Within MACE-MPA-0 (machine-learned potential), CaGe2 (I4/mmm, no. 139) (remark: doubtful: the cell is unstable against strain in DFT) is found to have an elastic tensor component C11 of 43.72 GPa, an elastic tensor component C12 of 27.28 GPa, an elastic tensor component C13 of 4.28 GPa, an elastic tensor component C33 of 141.5 GPa and an elastic tensor component C44 of -19.82 GPa.
CuBaN (I4/mmm, no. 139) was studied in r²SCAN, where its theoretical density equals 5.79 g/cm^3, its energy above the lowest-energy combination of other phases equals 14 meV per atom, its cohesive energy per atom equals 4.05 eV/atom and its density of states at the Fermi level equals 0.19 per eV per atom.
Within r²SCAN, Be2PN3 (Cc, no. 9) is found to have a volume of 7.8 Å³ per atom.
AlTc2ReTh2 (Cmcm, no. 63) was studied in linear response in LDA, where its largest Stoner product equals 0.57.
ReNClF4 (P-1, no. 2) was studied in r2SCAN+rVV10, where its heat of formation equals -1.71 eV/atom.
rock-salt InN (Fm-3m) was studied in r²SCAN, where its theoretical density equals 8.48 g/cm^3 and its cohesive energy per atom equals 3.52 eV/atom. In experiments on InN (P63mc), the cohesive energy is 3.86 eV per atom (heats of formation). In experiments on InN (wurtzite, P63mc), the density is 6810 kg/m³ (300 K).
Ta4C2N (I4/mmm, no. 139) was studied in r²SCAN, where its theoretical density equals 14.87 g/cm^3, its energy above the lowest-energy combination of other phases equals 136 meV per atom, its cohesive energy per atom equals 8.17 eV/atom and its density of states at the Fermi level equals 0.42 per eV per atom.
ScCu2Al (Fm-3m) was studied in PBEsol (remark: without LO-TO splitting), where its highest Γ-point phonon frequency equals 287 cm^-1.
Within PET-OMat-S (machine-learned potential), Li2CAs2 (I4/mmm, no. 139) (remark: doubtful: the cell is unstable against strain in DFT) is found to have a G_Hill of 4.61 GPa, a Hill-averaged Young's modulus of 12.78 GPa, an elastic tensor component C11 of 33.42 GPa, an elastic tensor component C12 of 9.90 GPa, an elastic tensor component C13 of 15.66 GPa and an elastic tensor component C33 of 21.15 GPa.
LiI (Fddd, no. 70) was studied in PBE, where its volume equals 39.7 Å³ per atom. In the lab, LiI (Fm-3m) shows a volume of 27.00 Å³/atom (diffraction).
Within linear response in r2SCAN, La2HgH2 (I4/mmm) is found to have an electron-phonon coupling constant of 0.52.
Within PBEsol, Nb2AsP3 (Cm) is found to have a G_Hill of 106.2 GPa, a Hill-averaged Young's modulus of 260.4 GPa, an ω_max(Γ) of the simulation cell of 394.2 cm^-1, a ΔH_mix relative to NbAs2 (C2/m) and NbP2 (C2/m) of 10.45 meV per atom, a Poisson's ratio (Hill) of 0.226 and a longitudinal wave velocity of the polycrystalline aggregate of 7.038 km/s.
Within r2SCAN+rVV10, Ru2CsP2 (I4/mmm, no. 139) is found to have a heat of formation of -0.73 eV/atom.
Within r2SCAN+rVV10, LaCBr (C2/m) is found to have a theoretical density of 5.07 g/cm^3, an energy above the lowest-energy combination of other phases of 24 meV per atom, a cohesive energy per atom of 5.79 eV/atom and a density of states at the Fermi level of 0.38 per eV per atom.
NiSrSi3 (I4mm, no. 107) was studied in r²SCAN, where its heat of formation equals -0.45 eV/atom.
Within r²SCAN, Ti2Mg2CO3 (R-3m, no. 166) is found to have a line resistivity at 8 nm linewidth and 300 K (square cross-section, r2SCAN) of 30.9 μΩ-cm.
Within r2SCAN+rVV10, Tl3NaSe4 (Cccm, no. 66) (remark: without LO-TO splitting) is found to have a highest Γ-point phonon frequency of 200 cm^-1.
Within r²SCAN, FeKP (P4/nmm, no. 129) is found to have an energy change from FM to the most stable non-FM ordering of -241 meV per magnetic atom.
Within SevenNet-0 (machine-learned potential), CuInO (Cmme, no. 67) is found to have a lowest Γ-point phonon frequency excluding acoustic modes (imaginary reported as negative) of -34.53 cm^-1.
YC2 (P6/mmm, no. 191) was studied in PBEsol, where its directionally averaged resistivity–mean free path product equals 6.354 10⁻¹⁶ Ω m², its in-plane ρ_0 × λ (⊥ c) equals 5.775 10⁻¹⁶ Ω m², its ρ_0λ along c equals 7.946 10⁻¹⁶ Ω m², its Poisson's ratio (Hill) equals 0.273, its longitudinal wave velocity of the polycrystalline aggregate equals 7.497 km/s and its transverse sound velocity v_t of the polycrystalline aggregate equals 4.190 km/s.
V2Cu2O7 (C2/m, no. 12) was studied in PBEsol, where its largest local moment equals 0.46 Bohr magnetons, its magnetization equals 0.00 T and its energy change from FM to the most stable non-FM ordering equals -61 meV per magnetic atom. When V2Cu2O7 (Fdd2) is measured, the ordered moment is 0.93 μB (for Cu, neutron diffraction).
Ru substituting for Fe in L12 Pt3Fe (Pm-3m) (25% Ru) was studied in PBEsol (remark: not the ground state; doubtful), where its unit-cell parameter a equals 3.861 angstrom, its ⟨d⟩ from the doped site to its 12 NNs equals 2.738 angstrom and its change in average atomic volume equals 0.584 %.
TlAuS2 (P4/mbm) was studied in PBEsol, where its heat of formation equals -0.17 eV/atom.
TcNdB2O8 (P1, no. 1) was studied in r2SCAN+rVV10, where its shear modulus of elasticity equals 25 GPa and its Young's modulus equals 63 GPa.